dolomite-type CdMgC2O6 (R-3)
functional: PET-MAD-S 1.6 (machine-learned potential)
atomic volume: 10 A^3/atom
lab value: volume = 10.30 Å³/atom (diffraction)

CaMn2PN4 (I-42m)
functional: r2SCAN meta-GGA
atomic volume: 11 A^3/atom

Be11C4N2 (Pm)
functional: r²SCAN+rVV10
atomic volume: 7 A^3/atom

rocksalt ScAs (Fm-3m)
functional: DFT-LDA
atomic volume: 19 A^3/atom
lab value: volume = 20.39 Å³/atom (diffraction)